La6MoO12 (space group R-3), +0.75% biaxial strain in the (10-10) plane
functional: r2SCAN+D3(BJ)
calculated minimum vertical band gap: 2.803 eV

Mg2HgZnS4 (space group R3m)
functional: LDA
calculated minimum vertical band gap: 0.889 eV

cadmium pyrotantalate (space group C2/m)
functional: r²SCAN
calculated minimum vertical band gap: 3.958 eV

Ba2TlNbO6 (space group I4/m)
functional: HSE06
calculated minimum vertical band gap: 3.873 eV

InNbF6 (space group Fm-3m)
functional: PBEsol
calculated minimum vertical band gap: 2.836 eV

magnesium carbonate (space group P321), +2% uniaxial strain along [0001]
functional: HSE06
calculated minimum vertical band gap: 7.180 eV

Rb4AuI3 (space group Cmmm), at 6 GPa
functional: HSE06
calculated minimum vertical band gap: 4.044 eV

Li2MgCdN2 (space group R3m)
functional: HSE06
calculated minimum vertical band gap: 1.363 eV

SrCa3Po4 (space group Pm-3m), +0.5% biaxial strain in the (110) plane
functional: HSE06
calculated minimum vertical band gap: 2.152 eV
median ħω of optical transitions: 5.152 eV
strain energy Es: 1.426 meV per atom
mean in-plane stress σ∥ (positive = tensile): 0.312 GPa

orthorhombic inverse perovskite Ca3SiO (space group Pnma)
functional: HSEsol
calculated minimum vertical band gap: 0.589 eV
observed: band gap = 0.87 eV (powder, diffuse reflectance)

LuBr3 (space group P63/m)
functional: rev-vdW-DF2
calculated minimum vertical band gap: 3.203 eV

Hg2Zn3S5(100) surface (space group Imm2), 5.9 Å film
functional: r2SCAN+rVV10
calculated minimum vertical band gap: 1.973 eV

HgAg2I4 (space group I-42m)
functional: DD-r2SCANH
calculated minimum vertical band gap: 2.810 eV
observed: HgAg2I4 (I-4): band gap = 2.45 eV (nanostructure, diffuse reflectance)

Be2Zn3Se5 (space group R3m)
functional: GW (G0W0@r2SCAN)
calculated minimum vertical band gap: 3.332 eV

HfPtS4 (space group P-3m1)
functional: r2SCAN+D3(BJ)
calculated minimum vertical band gap: 1.401 eV

ZrGe2O6 (space group P-31m)
functional: revPBE0
calculated minimum vertical band gap: 6.318 eV